Formula, Space group, System, Functional, Remark, Result, lab value
PdCu2Sn2, No. 187, "Li incorporated on the Pd sublattice, 1/6 substitution", HSE06, doubtful: it includes the strain energy of another functional's geometry, substitution energy E_sub 0.98 eV, -
NaTaO3/SrHf0.25Ge0.75O3 grown on LSAT(001), -, -, a dielectric-dependent hybrid + spin-orbit coupling, this method failed a lab check: barrier for electrons, conduction-band offset (SrHf0.25Ge0.75O3 minus NaTaO3) 0.524 eV, -
CsK2SbI6, R3, -, r2SCAN+rVV10, -, antimony 5p occupation number per atom 2.4; iodine 5p occupation number per atom 5.5; barycentre of the filled part of the I 5p band referenced to the valence band edge Ev -1.05 eV, -
Co9H7, No. 162, -, r2SCAN, -, density 7.73 g cm⁻³; cohesive energy per atom 3.58 eV/atom; DOS at EF 0.43 per eV per atom, -
K2Hg2Bi, No. 71, -, r2SCAN+rVV10, -, Vzz at the K nucleus 0.44 ×10²¹ V/m²; asymmetry parameter η of the K EFG tensor 0.25; unsigned quadrupole coupling constant (QCC) of K 0.646 MHz; highest pure quadrupole resonance frequency of potassium 0.326 MHz; Vzz at the Bi nucleus -46.4 ×10²¹ V/m²; asymmetry parameter η of the Bi EFG tensor 0.30, -
Ba2Ca2Sb2S, I4/mmm, -, r2SCAN + spin-orbit coupling, "The undoped crystal's own electrons and holes change the coefficient by 10 μV/K or more up to 10¹⁸ per cm³ at 900 K, and the second set's often at heavier doping and lower temperature too. Those values hang on the gap, and on giving electrons and holes the same relaxation time. r2SCAN usually makes a gap too narrow. HSE06 gives these bands a gap of 0.88 eV", undoped Seebeck coefficient at 900 K -116 μV K⁻¹, -
Y0.79Al0.21O1.35N0.1 glass, -, -, r2SCAN+rVV10, a learned potential made the glass; this method failed its lab check; its conductivities tend to be low, AF thermal conductivity at room temperature 0.900 W/(m K); thermal diffusivity at room temperature 0.391 mm²/s, -
As5Sb25Te45Se25 glass (at.%), -, -, r2SCAN+rVV10, a learned potential made the glass, harmonic specific heat at 100 K 0.182 J/(g K); harmonic specific heat at 150 K 0.203 J/(g K); harmonic specific heat at 200 K 0.211 J/(g K); harmonic specific heat at 250 K 0.216 J/(g K); harmonic specific heat at room temperature 0.218 J/(g K); harmonic specific heat at 400 K 0.221 J/(g K), -
HfW2(110) [Fd-3m]/ScAuSn(110) [F-43m] junction, -, -, r2SCAN+rVV10, this method failed a lab check: work of separation, separation work 3.46 J m-2, -
Sc2In8O11, No. 87, "temperature: 900, bands: hse06, carriers: electrons, doping: 19", strained cells' stresses (r2SCAN), -, longitudinal (P-wave) modulus fed into AMSET 135 GPa, -
AgCuInF6, No. 15, -, r2SCAN, -, calculated energy band gap 0.94 eV, -
Rb2Hg2PdCl8, C2/m, -, r2SCAN+rVV10, -, rms atomic displacement of rubidium per Cartesian direction at 0 K 0.056 Å; rms atomic displacement of mercury per Cartesian direction at 0 K 0.047 Å; rms atomic displacement of palladium per Cartesian direction at 0 K 0.043 Å; rms atomic displacement of chlorine per Cartesian direction at 0 K 0.065 Å, -
Sr2Bi2Te5, No. 164, -, r2SCAN+rVV10, -, m* of holes parallel to the (001) plane 0.51 mₑ; c-axis hole effective mass 21 mₑ, -
MgHg2Te3, Cmc21, -, r2SCAN+rVV10 and r2SCAN, -, wavenumber of the most intense infrared band 250 cm-1; intensity of the strongest IR band 200 km/mol; total infrared intensity 1066 km/mol; highest polar LO phonon frequency 262 cm-1, -
magnesium germanium nitride, No. 122, -, r2SCAN, -, stiffness coefficient c11 257 GPa; stiffness coefficient c12 104 GPa; stiffness coefficient c13 141 GPa; stiffness coefficient c33 193 GPa; stiffness coefficient c44 146 GPa; stiffness coefficient c66 110 GPa, -
potassium erbium double tungstate, No. 15, -, r2SCAN, -, average volume per atom 12.9 Å3/atom, -
Ba3Ga3N5, No. 15, -, r2SCAN, -, stiffness coefficient c11 141 GPa; stiffness coefficient c12 44.8 GPa; stiffness coefficient c13 59.8 GPa; stiffness coefficient c22 178 GPa; stiffness coefficient c23 61.8 GPa; stiffness coefficient c33 122 GPa, -
TaRuCo2, No. 123, "uniaxial ε_[100] = +2.4%, ε⊥ = 0", PET-OMAD-S (machine-learned potential), -, E_strained − E_unstrained 8.607 meV per atom; uniaxial stress σ (positive in tension) 8.971 GPa, -
Sc3Ag3Sb4, I-43d, -, r2SCAN, -, stiffness coefficient c11 118 GPa; stiffness coefficient c12 56.6 GPa; stiffness coefficient c44 25.7 GPa, -
YCo2Ga2, No. 129, -, r2SCAN, -, bare conduction-electron plasma energy Ep 3.40 eV; minimum Drude plasma frequency over polarization directions 2.52 eV; lowest volume plasmon energy Ep 14.34 eV; LSPR quality factor −ε′/ε″ (λ = 633 nm) 0.42; percentage of solar radiation absorbed by an opaque slab 38 %; light transmittance τv of a 10 nm layer 31 %, -
calcium gallium sulfide, No. 70, "Mg incorporated on the Ga sublattice, 32h site at (0.09, 0.3, 0.25)", r2SCAN with HSE06 band edges, further charges may be stable, number of unpaired spins in charge state 0 1; number of unpaired spins in charge state -1 0.00, -
Ba2CuWO6, No. 139, -, r2SCAN, -, average volume per atom 13.5 Å3/atom, Ba2CuWO6 (I4/m): volume = 13.37 Å³/atom (diffraction)
barium nickel diphosphate, No. 2, -, r2SCAN+U, -, spacing between the uppermost valence band and the next one of like spin 0.00 eV, -
AuSc6O12, No. 148, -, r2SCAN, -, total magnetic moment per atom 0.05 Bohr magnetons per atom, -
BaIn2Sn2, No. 139, -, r2SCAN, -, DOS(EF) (with SOC) 0.45 per eV per atom, -
YPt3(100) [Pm-3m]/NiB(010) [Cmcm] junction, -, -, r2SCAN+rVV10, -, separation work 4.59 J m-2; shortest interatomic distance across the interface 2.15 Å; work function of YPt3 minus that of NiB 0.17 eV, -
MgGa4O7, C2/c, "Cl on O's site, site 8f at 0.1 0.24 0.61, in the growth that favours it most", r2SCAN with HSE06 band edges, -, formation energy E_f of the defect with charge +1 for a Fermi level at the top of the valence band -2.13 eV; formation energy E_f of the defect with charge -1 for a Fermi level at the top of the valence band 6.11 eV, -
Ga2AlN2Sb, No. 156, -, r2SCAN, -, heat of formation -0.53 eV/atom, -
Sr2CuZn, No. 38, same cell size and shape as Sr2IrZn, PBEsol, -, "DOS near EF (about ±0.2 eV) 0.618 states/eV per atom; Fermi velocity averaged over the Fermi surface 4.346 10⁵ m/s; intraband plasma frequency ωp (isotropic average) 4.098 eV; bulk resistivity × MFP, directional mean 16.30 10⁻¹⁶ Ω m²", -
Ba2YF7, P21/c, at 300 K, r2SCAN, -, wavenumber below which modes carry 50% of the heat in a polycrystal with 100 nm grains 42 cm-1; wavenumber below which modes carry 90% of the heat in a polycrystal with 100 nm grains 146 cm-1, -
TiMoSi2C4, No. 156, external pressure of 12 GPa, HSE06, -, average volume per atom 11.0 Å3/atom, -
C8H4Br2O2, No. 15, -, r2SCAN+rVV10 shifted to the HSE06 gap, -, "optical absorption edge at 1 μm⁻¹ (direct transitions only) 4.99 eV; calculated offset of the absorption onset above the band gap 0.40 eV; optical absorption edge at 10 μm⁻¹ (direct transitions only) 5.07 eV; optical absorption coefficient for vertical transitions at a wavelength of 589 nm 0.00 per μm; ideal solar cell efficiency η (thickness L = 0.5 μm, direct absorption) 0.0 %", -